Simulation summary

Al3MnSr (space group Pm-3m, No. 221) by r2SCAN → net magnetic moment 0.00 μB/atom
Ga3Y3Si (space group Imm2, No. 44) by r2SCAN (remark: the magnetic order is undecided) → largest atomic moment 0.12 μB, magnetisation 0.05 T, size of the spin polarisation at Fermi level 8 %
ZrTm2Rb2S6 (space group C2/m, No. 12) by r2SCAN+rVV10 (remark: 4f levels left out) → calculated band gap 2.19 eV
GaNi12As3 (space group P4/mmm, No. 123) by r2SCAN → permittivity at 633 nm (ε1) -16, permittivity at 633 nm (ε2) 26
Rh4FeMn2Sb (space group I41/amd, No. 141) by r2SCAN → density 9.90 g/cm³, energy above competing phases 23 meV/atom, cohesive energy 4.86 eV/atom, states at Fermi level 0.28 per eV per atom
HfS3 (space group P21/m, No. 11) by r2SCAN+D4 → exfoliation energy 16.3 meV/Å², exfoliation energy without the dispersion term 5.15 meV/Å²
Bi2Au2K3Cs (space group Pm, No. 6) by r2SCAN+D3(BJ)-ATM (remark: doubtful) → mean electronic relative permittivity 7.700, long-wavelength refractive index (mean over directions) 2.775
GaAgPd2 (space group I4/mmm, No. 139) by LDA → density of states within about 0.2 eV of the Fermi level 0.255 states/eV per atom, mean Fermi velocity 9.886 10⁵ m/s
InAu3La2Ge4 (space group P-4m2, No. 115) by r2SCAN → states at the Fermi level 0.30 per eV per atom
Ga2CeH2 (space group P6/mmm, No. 191) by r2SCAN → mean Bader basin volume (Ce) 19.9 Å³, mean Bader basin volume (Ga) 17.9 Å³, mean Bader basin volume (H) 6.6 Å³
C (space group Fd-3m, No. 227), iodine on a lattice site by r2SCAN with HSE06 band edges → transition level above valence band (+3/+2) 0.80 eV, transition level below conduction band (+3/+2) 4.51 eV, transition level above valence band (+2/+1) 2.01 eV, transition level below conduction band (+2/+1) 3.30 eV, transition level above valence band (+1/0) 3.62 eV, transition level below conduction band (+1/0) 1.68 eV
ZnCr2Sc (space group Pmma, No. 51) by r2SCAN → largest atomic moment 2.96 μB, magnetisation 0.00 T, size of the spin polarisation at Fermi level 0.00 %
ScTi2In4 (space group I4/mmm) by r2SCAN → electrons per atom (filled shells, In 5p) 2.4, band centre from the Fermi level (filled shells, In 5p) -2.97 eV
TlCu18In8Ga9O36 (space group P-3m1) by r2SCANh → calculated band gap with spin-orbit coupling 1.46 eV, density 6.54 g/cm³, energy above competing phases 77 meV/atom
TlLiHPO3 (space group C2, No. 5) by r2SCAN+rVV10 → shear modulus 11.2 GPa, Young's modulus 29.8 GPa, Poisson ratio 0.34, density 5.12 g/cm³, hydrostatic bulk modulus 27.8 GPa, universal anisotropy index 0.87; vs expt.: density = 4.91 g/cm³ (monoclinic, single crystal)
CrZnN2 (space group Pna21, No. 33) by r2SCAN → vibrational free energy (50 K) 69 meV/atom, vibrational free energy (100 K) 68 meV/atom, vibrational free energy (200 K) 60 meV/atom, vibrational free energy (298 K) 44 meV/atom, vibrational free energy (600 K) -39 meV/atom, vibrational free energy (1000 K) -204 meV/atom
CdZnBeS2Se (space group P21, No. 4) by SG4 (remark: doubtful: it includes the strain energy of another functional's geometry) → formation energy -0.72 eV/atom
Zn2Au5Sr2 (space group P4/mmm, No. 123) by r2SCAN → mean Bader basin volume (Sr) 17.7 Å³, mean Bader basin volume (Au) 25.4 Å³, mean Bader basin volume (Zn) 16.0 Å³
Ba3NiO4 (space group R-3) by HSE06 (remark: the magnetic order is undecided) → largest atomic moment 1.49 μB, magnetisation 0.16 T, lead of parallel spins over the best other order 0.0 meV per magnetic atom
AlMg4Sc3 (space group Immm, No. 71) by r2SCAN → colour CIELAB (L*) 85, colour CIELAB (a*) -2, colour CIELAB (b*) 7, colour CIELAB (C*) 7
Zn3P2S8 (space group P-4n2, No. 118), CB electrons by HSE06 with spin–orbit coupling → Seebeck coefficient at 300 K (doping 1e+18 per cm³) -530 μV/K, Seebeck coefficient at 300 K (doping 1e+19 per cm³) -333 μV/K, Seebeck coefficient at 300 K (doping 1e+20 per cm³) -150 μV/K
ZnSc2Se4 (space group Fd-3m), holes by r2SCAN with spin–orbit coupling (remark: The undoped crystal's own electrons and holes change the coefficient by 10 μV/K or more up to 10¹⁸ per cm³ at 600 K and up to 10¹⁹ at 900 K, and the second set's often at heavier doping and lower temperature too. Those values, of which some even have their sign reversed, hang on the gap, and on giving electrons and holes the same relaxation time. r2SCAN usually makes a gap too narrow. HSE06 gives these bands a gap of 0.85 eV) → Seebeck coefficient at 900 K (doping 1e+18 per cm³) -38 μV/K, Seebeck coefficient at 900 K (doping 1e+19 per cm³) 238 μV/K, Seebeck coefficient at 900 K (doping 1e+20 per cm³) 238 μV/K, Seebeck coefficient at 900 K (doping 1e+21 per cm³) 98 μV/K
4H-SiC by B1WC → volume 10.2 Å³/atom; vs expt.: SiC (R3m): volume = 10.33 Å³/atom (diffraction)
MnAgTeO6 (space group P-31c, No. 163) by r2SCAN → mean spins with what they induce (Mn) 1.99 μB
Au6Ag5Ge (space group Immm, No. 71) by r2SCAN → shear modulus 19.2 GPa, Young's modulus 54.7 GPa, Poisson ratio 0.43, density 14.2 g/cm³, hydrostatic bulk modulus 122 GPa, universal anisotropy index 2.1
Te2SO7 (space group Pmn21), holes by r2SCAN with spin–orbit coupling → Seebeck coefficient at 900 K (doping 1e+18 per cm³) 736 μV/K, Seebeck coefficient at 900 K (doping 1e+19 per cm³) 537 μV/K, Seebeck coefficient at 900 K (doping 1e+20 per cm³) 339 μV/K, Seebeck coefficient at 900 K (doping 1e+21 per cm³) 145 μV/K
monoclinic Li3BN2, silicon on the nitrogen site, Wyckoff 4e, fractional coordinates (0.49, 0.2, 0.13), defect formation energy minimized over allowed chemical potentials by r2SCAN with HSE06 band edges (remark: further charges may be stable) → formation energy with Fermi level at valence band top (charge +3) -1.27 eV, formation energy with Fermi level at valence band top (charge +1) 1.46 eV, formation energy with Fermi level at valence band top (charge 0) 3.42 eV, formation energy with Fermi level at valence band top (charge -1) 6.09 eV
AlLiK2H6 (space group R-3m, No. 166) by r2SCAN → gap slope with pressure 115 meV/GPa, calculated gap slope with log volume -3.26 eV, calculated least direct gap slope with log volume -3.71 eV, hydrostatic bulk modulus 28.4 GPa
RhLaAs2 (space group Cmcm, No. 63) by HSE06 → calculated band gap 0.00 eV
Au6MnLi (space group Fm-3m, No. 225) by r2SCAN → largest atomic moment 4.38 μB, magnetisation 0.00 T, size of the spin polarisation at Fermi level 0.00 %, lead of parallel spins over the best other order -64 meV per magnetic atom
rhombohedral Cr2Se3 by r2SCAN → mean on site force constant (Cr) 150 N/m, mean on site force constant (Se) 123 N/m
C6H8MnO4 (space group C2/c, No. 15) by r2SCAN+rVV10 → gap slope with pressure -76.0 meV/GPa, calculated gap slope with log volume 2.01 eV, calculated least direct gap slope with log volume 2.40 eV, log moment slope with log volume 0.03, hydrostatic bulk modulus 26.5 GPa